DFT results

Within PET-OMat-S (machine-learned potential), Ga4B3N6As (space group R3m, #160) is found to have a formation energy from the elements of -0.3 eV/atom.

Within r2SCAN, ZrTaGa (space group Fmmm, #69) is found to have an unscreened Drude ħω_p of 3.26 eV, a minimum unscreened plasma energy over polarizations of 2.82 eV, an energy of the lowest-lying plasmon of 17.82 eV, a fraction of incident sunlight absorbed by an opaque specimen of 44 %, a visible light transmittance of a 10 nm film of 23 % and a bandwidth of hyperbolic dispersion of 0.00 eV.

Within r²SCAN+U+rVV10, CrSiF6·4H2O (space group P21/c, #14) (remark: without LO-TO splitting) is found to have a highest optical phonon frequency at Γ of 3644 cm-1.

Within PET-OMat-S (machine-learned potential), CoIr3Sb4Te4 (space group R3) (-1.2% biaxial strain in the (0001) plane) (remark: without LO-TO splitting) is found to have a highest optical phonon frequency at Γ of 231 cm-1.

NaFe3O5 (space group Pnnm) was studied in r²SCAN+U shifted to the HSE06 gap, where its static refractive index n(0) equals 2.18, its ε_inf equals 4.76, its index of refraction at 589 nm equals 2.31, its long-wavelength birefringence equals 0.113, its birefringence (λ = 589 nm) equals 0.146 and its photon energy hν at the 1 per micron onset of direct absorption equals 2.86 eV.

Within r²SCAN+rVV10, Al2O3–BaO–La2O3–SiO2 glass (24.6 mol% Al2O3, 43.5 mol% BaO, 20.3 mol% La2O3, 11.6 mol% SiO2) (remark: a learned potential made the glass; this method failed its lab check; its conductivities tend to be low) is found to have a κ_AF at 300 K of 0.588 W/mK and a thermal diffusivity at 300 K of 0.304 mm²/s.

ScInSe2 (space group R-3m, #166) was studied in r2SCAN, where its formation energy from the elements equals -1.4 eV/atom.

Within HSE06 + spin-orbit coupling, BiIn2S4 (space group Imma, #74) is found to have a 300 K conductivity-to-relaxation-time ratio (undoped) of 200 ×10¹⁸ per Ω m s, a 600 K conductivity-to-relaxation-time ratio (undoped) of 200 ×10¹⁸ per Ω m s and a 900 K conductivity-to-relaxation-time ratio (undoped) of 200 ×10¹⁸ per Ω m s.

Within r2SCAN, Zn3PbSe4 (space group Pm-3m, #221) is found to have a formation energy from the elements of -0.4 eV/atom.

Holes in Th2B2C3 (space group Pnnm) was studied in r²SCAN + spin-orbit coupling (remark: The undoped crystal's own electrons and holes change the coefficient by 10 μV/K or more up to 10²¹ per cm³ at 300 K, up to 10²¹ at 600 K and up to 10²¹ at 900 K, and the second set's often at heavier doping and lower temperature too. Those values, of which some even have their sign reversed, hang on the overlap, and on giving electrons and holes the same relaxation time. r2SCAN can close a real gap. HSE06 gives these bands no gap), where its thermopower at 600 K for a doping level of 1e+18 cm⁻³ equals -28 μV/K, its thermopower at 600 K for a doping level of 1e+19 cm⁻³ equals -28 μV/K, its thermopower at 600 K for a doping level of 1e+20 cm⁻³ equals -28 μV/K and its thermopower at 600 K for a doping level of 1e+21 cm⁻³ equals -20 μV/K.

Within r2SCAN, TiTa2Au (space group P4mm, #99) is found to have an interband ε_2 at 0.5 eV of 93, an interband ε_2 at 0.75 eV of 61, an interband ε_2 at 1 eV of 35, an interband ε_2 at 1.25 eV of 31, an interband ε_2 at 1.5 eV of 28 and an interband ε_2 at 2 eV of 19.

Within DD-r²SCANH, lithium orthovanadate (space group I-42m, #121) is found to have a calculated minimum direct band gap of 7.372 eV. As measured, Li3VO4 (Pmn21) has an optical gap of 3.87 eV (single crystal, UV-visible transmission edge).

Within r2SCAN, MnNiP4 (space group P2/m, #10) is found to have a lowest ω_opt(Γ) (< 0 if imaginary) of 209.2 cm-1.

Within optB86b-vdW, wurtzite-stannite Cu2CdGeS4 (space group Pmn21) is found to have a unit-cell parameter a of 7.712 Å, a b lattice parameter of 6.550 Å and a c lattice constant of 6.311 Å. Experimentally, it has a = 7.702, b = 6.549, c = 6.293 Å (orthorhombic wurtzite-like, diffraction, on the paper's own axes).

PbTi3O7 (space group P21/m, #11) was studied in HSE06, where its static k value equals 49.

Within r²SCAN+rVV10, Sn5AsTe4 (space group I4/mmm) is found to have a DOS at the Fermi level (SOC included) of 0.38 per eV per atom.

The 121Sb Mössbauer spectrum of Y4Sb2AsS (space group P2/m) was studied in r²SCAN+rVV10, where its ⟨δ⟩ relative to InSb equals 1.58 mm/s.

Within r2SCAN, FrScSe2 (space group R-3m, #166) (remark: without LO-TO splitting) is found to have a highest optical phonon frequency at Γ of 265 cm-1.

N on O's site next to Y on La's site in hexagonal La2O3 (space group P-3m1) was studied in HSE06 (remark: the host may rearrange around N_O–Y_La(+3)), where its magnetic moment (q = +3) equals 2 μB.

Pt2Se3Te (space group P3m1, #156) was studied in rVV10, where its lowest ω_opt(Γ) (< 0 if imaginary) equals 33.43 cm-1.

Within r2SCAN, Ca3(PO4)2 (space group R-3m) (remark: has imaginary modes) is found to have an ε_inf of 3.03, a n of 1.74, an optical birefringence of 0.021, a below-gap reflectance of 0.073, a clamped-ion polarisability of 14.3 Å³ per formula unit and a max. polar LO freq. of 1195 cm-1. As measured, it has a refractive index of 1.701 (at 589 nm, in the basal plane, immersion method). As measured, Ca3(PO4)2 (α, P21/c) has a size of the birefringence of 0.003.

HfTiN2S (space group I4mm, #107) was studied in SevenNet-0 (machine-learned potential), where its atomic volume equals 19 Å³/atom.

Within r²SCAN+rVV10, niobium pentoxide (space group P21/m, #11) is found to have a G-modulus of 44.9 GPa, a modulus of elasticity in tension of 107 GPa, a Poisson's ratio ν of 0.19, a crystal density of 5.11 g/cm^3, a bulk modulus (K) of 36.2 GPa and a universal anisotropic index of 4.1. Experimentally, Nb2O5 (P2/m) has a shear modulus of 58.5 GPa (polycrystal, 295 K, sonic resonance) and a Poisson's ratio of 0.32 (polycrystal, 295 K, sonic resonance). Experimentally, Nb2O5 (monoclinic) has a density of 4.6 g/cm³. Experimentally, Nb2O5 (phase not stated) has a Young's modulus of 180 GPa (298 K).

Within r²SCAN+rVV10, Sr2GaSnN (space group P21/m, #11) is found to have a mean atoms-in-molecules (AIM) charge on Sr of 1.42 e, a mean atoms-in-molecules (AIM) charge on Ga of 0.15 e, a mean atoms-in-molecules (AIM) charge on Sn of -1.21 e and a mean atoms-in-molecules (AIM) charge on N of -1.79 e.